First-principles data

LaPt2Au10 [Fmmm] / r²SCAN / Pt–Au nearest-neighbor distance 2.73 Å / smallest gold–gold separation d_min 2.76 Å / La–Au nearest-neighbor distance 3.19 Å
Co3VSe2S2 [Cmm2] / r²SCAN / Vzz at the S nucleus -3.83 ×10²¹ V/m² / EFG asymmetry (S) 0.41 / abs(CQ) for S 6.43 MHz / highest nuclear quadrupole resonance frequency of sulfur 3.30 MHz
Na2PtSe2 [Cmc21] / r²SCAN / Psp 6.0 μC/cm² / upper limit of the energy barrier to polarisation reversal 3.6 meV per atom / polar well depth ΔE per atom (upper bound) 3.6 meV per atom / upper limit on the intrinsic ferroelectric switching field Esw 6.7 MV/cm / total-energy difference E(nonpolar reference) − E(polar) 3.6 meV per atom
monoclinic Sr2SiS8O28 [P21/c] / r²SCAN / ΔEf -1.73 eV per atom
monoclinic RbBiBr4 [C2/c] / r2SCAN+rVV10 / Vzz at the Rb nucleus -2.41 ×10²¹ V/m² / EFG asymmetry (Rb) 0.29 / abs(CQ) for Rb 7.78 MHz / highest nuclear quadrupole resonance frequency of rubidium 3.94 MHz / Vzz at the Bi nucleus 3.79 ×10²¹ V/m² / EFG asymmetry (Bi) 0.06
cubic BaRh4Sb12 [Im-3] / r2SCAN+rVV10 / average Bader charge of Ba 1.27 e / average Bader charge of Rh -0.62 e / average Bader charge of Sb 0.10 e
tetragonal Mg3Au2Zn(110) surface [P4/mmm], slab thickness = 11.7 Å / r2SCAN+SOC / workfunction 4.07 eV
Rb3Ac3HfO8 [R-3m] / r²SCAN / Hf–O nearest-neighbor distance 2.15 Å / Ac–O nearest-neighbor distance 2.48 Å / Rb–O nearest-neighbor distance 2.97 Å
LiZr(CO3)(PO4) [P21] / r²SCAN / C–O nearest-neighbor distance 1.22 Å / P–O nearest-neighbor distance 1.52 Å / Li–O nearest-neighbor distance 1.91 Å / Zr–O nearest-neighbor distance 2.04 Å
monoclinic PdAuTe4 [C2/m] / r2SCAN+rVV10 / Pd–Te nearest-neighbor distance 2.69 Å / Au–Te nearest-neighbor distance 2.72 Å
tetragonal K2Cu4Co2S5 [I4/mmm] / r²SCAN / ΔEf -0.60 eV per atom
rhombohedral CaBi2PdO6(01-12) surface [R3], outermost layer 2 O, subsurface Ca, from the bulk band edges / r²SCAN / VBM depth below vacuum 4.08 eV
tetragonal Ag2GaSbSe4 [I-4] / r²SCAN / refractive index n⊥ for polarisation normal to c 3.021 / refractive index nc (E ∥ c) 3.108
monoclinic CuHg2InSe4 [Cm] / r2SCANh / ΔEf -0.43 eV per atom
monoclinic Mn5SnO12 [C2/m], temp. 600 K / r2SCAN+U+rVV10 / median mean free path Λ of thermal energy carriers 19 nm / median heat-carrier speed 4.8 km s⁻¹ / median τ of heat-carrying phonons 3.7 ps
monoclinic CrNi3As4 [P2/m] / HSE / theoretical band gap 0.00 eV
orthorhombic Ba2SmInSe5 [Cmc21] / PBE0 (remark: 4f levels left out) / theoretical band gap 2.69 eV
Ba2Pd2Cu [Immm] / r²SCAN / unscreened Drude plasma frequency ħω_p 3.29 eV / unscreened plasma energy (minimum over polarisation directions) 2.23 eV / position of the lowest plasmon resonance 7.61 eV / plasmonic quality factor −ε1/ε2 at 633 nm 0.02 / solar energy absorption of an opaque layer 52 % / fraction of daylight transmitted by a 10-nm-thick film 41 %
monoclinic K2Se2O7 [C2/c] / r²SCAN / Se–O nearest-neighbor distance 1.61 Å / K–O nearest-neighbor distance 2.73 Å
rhombohedral BaCa3(CO3)4 [R32] / r²SCAN / electron density-of-states effective mass 2.6 mₑ / effective density of states for electrons at T = 300 K 1.1e+20 cm⁻³ / CB1–CB2 separation 0.14 eV / effective mass of holes 5.3 mₑ / mh* (DOS) 4.3 mₑ / VB effective density of states at 300 K 2.2e+20 cm⁻³
delta-gallium(II) selenide, Cl dopant on a Se site, at (0, 0, 0.36), Wyckoff 2a / r2SCAN+rVV10 with HSE06 band edges / no. of unpaired e⁻ (charge +1) 0.00 / no. of unpaired e⁻ (charge 0) 1 / no. of unpaired e⁻ (charge -1) 0.00
matlockite-type BaClF [P4/nmm] / PBE+D3 / isotropic shear modulus 19.7 GPa / E (polycrystalline average) 51.5 GPa / aggregate Poisson's ratio 0.308 / elastic constant C11 72.5 GPa / elastic constant C12 25.6 GPa / elastic constant C13 35.2 GPa; vs experiment: C11 71.9 GPa (sound velocities), C12 28.2 GPa (sound velocities), C13 31.9 GPa (sound velocities)
hexagonal MoWSe4 [P-6m2] / HSE06+D3(BJ) / ΔEf -0.70 eV per atom
monoclinic Cs3Rb2OsO6 [C2/m] / r²SCAN / average Bader charge of Cs 0.83 e / average Bader charge of Rb 0.84 e / average Bader charge of Os 2.71 e / average Bader charge of O -1.15 e